{"formula": "Hf₂NbSn", "sg": "No. 63", "xc": "HSE06", "computed electronic band gap [eV]": 0.00}
{"formula": "bismuth nickelate", "sg": "No. 146", "xc": "HSE06", "computed electronic band gap [eV]": 0.16, "lab value": "BiNiO3 (triclinic distorted perovskite, P-1): band gap 1.1 eV (powder, soft X-ray emission and absorption)"}
{"formula": "La₅YP₆", "sg": "No. 12", "xc": "r²SCAN+rVV10", "computed electronic band gap [eV]": 0.00}
{"formula": "C5H7N3O3", "sg": "P21/c", "case": "at 2 GPa", "xc": "r²SCAN+rVV10", "computed electronic band gap [eV]": 2.10}
{"formula": "Zr₂VCu₃", "sg": "No. 123", "xc": "GGA-PBEsol", "computed electronic band gap [eV]": 0.00}
{"formula": "Zr3AlC", "sg": "Pm-3m", "case": "on the lattice of Ti3AlC", "xc": "HSE06", "computed electronic band gap [eV]": 0.00}
{"formula": "La₂CuTiO₆", "sg": "No. 14", "xc": "HSE06", "computed electronic band gap [eV]": 2.96}
{"formula": "HfCrRuAl", "sg": "No. 216", "xc": "r²SCANh", "computed electronic band gap [eV]": 0.67}
{"formula": "MnGa2O4", "sg": "Fd-3m", "xc": "r²SCAN", "computed electronic band gap [eV]": 1.77}
{"formula": "InGaN2", "sg": "R-3m", "case": "+1.6% biaxial strain in the (10-10) plane, other dimensions held", "xc": "r²SCAN", "computed electronic band gap [eV]": 0.84, "lab value": "In0.5Ga0.5N (alloy, wurtzite, P63mc): band gap 1.75 eV (film, 295 K, optical absorption)"}
{"formula": "cesium lead triiodide", "sg": "No. 63", "xc": "HSE06", "computed electronic band gap [eV]": 3.09}
{"formula": "Co7NiP4", "sg": "Pm", "xc": "r²SCAN", "computed electronic band gap [eV]": 0.06}
{"formula": "LaBi₂Sb", "sg": "No. 123", "xc": "HSE06", "computed electronic band gap [eV]": 0.00}
{"formula": "Nb₂TeSe₃I₄", "sg": "No. 2", "xc": "G0W0 with spin-orbit coupling", "computed electronic band gap [eV]": 1.30}
{"formula": "Cu(OH)Br", "sg": "No. 139", "xc": "r²SCAN+rVV10", "computed electronic band gap [eV]": 0.00}
{"formula": "Ca₂PdZn₂", "sg": "No. 15", "xc": "r²SCAN", "computed electronic band gap [eV]": 0.00}
{"formula": "CoFe₂F₈", "sg": "No. 121", "xc": "HSE06", "computed electronic band gap [eV]": 3.35}
{"formula": "solid hydrogen peroxide (HO)", "case": "at 2 GPa", "xc": "DD-RSH-CAM", "computed electronic band gap [eV]": 11.07}
{"formula": "Zr₂N₂Po", "sg": "No. 194", "xc": "HSE06", "computed electronic band gap [eV]": 0.00}
{"formula": "YNbRh₂Sb₂", "sg": "No. 31", "xc": "HSE06", "computed electronic band gap [eV]": 1.13}
{"formula": "La₅Bi₄Sb", "sg": "No. 87", "xc": "HSE06", "computed electronic band gap [eV]": 0.00}
{"formula": "Ag₅Cu₃F₁₂", "sg": "No. 189", "xc": "r²SCAN", "computed electronic band gap [eV]": 0.00}
{"formula": "C₁₃H₁₆O₅", "sg": "No. 5", "xc": "HSE06", "computed electronic band gap [eV]": 5.21}
{"formula": "Ti₆NbRu₅", "sg": "No. 71", "xc": "r²SCAN", "computed electronic band gap [eV]": 0.00}
{"formula": "AgTaSi2O7", "sg": "P4bm", "xc": "HSE06", "computed electronic band gap [eV]": 4.83}
{"formula": "LiHfPtAl", "sg": "No. 216", "xc": "DD-RSH-CAM", "computed electronic band gap [eV]": 1.53}
{"formula": "Sc₃Zn₂Ga", "sg": "No. 164", "case": "+1.6% biaxial strain in the (0001) plane", "xc": "HSE06", "computed electronic band gap [eV]": 0.00}
{"formula": "Zr₃Tc", "sg": "No. 71", "xc": "r²SCAN", "computed electronic band gap [eV]": 0.00}
{"formula": "tungsten sulfoselenide", "sg": "No. 164", "xc": "GW (G₀W₀@r²SCAN)", "computed electronic band gap [eV]": 1.22, "lab value": "WSeS (P3m1): optical gap 1.84 eV (film, 1 layer, photoluminescence band centre)"}
{"formula": "LiBaSb", "sg": "No. 194", "xc": "HSE06", "computed electronic band gap [eV]": 1.26}
{"formula": "Cu₂NiO₄", "sg": "No. 43", "xc": "r²SCAN+U", "computed electronic band gap [eV]": 0.63}
{"formula": "CrSeCl", "sg": "No. 156", "xc": "HSE06", "computed electronic band gap [eV]": 2.44}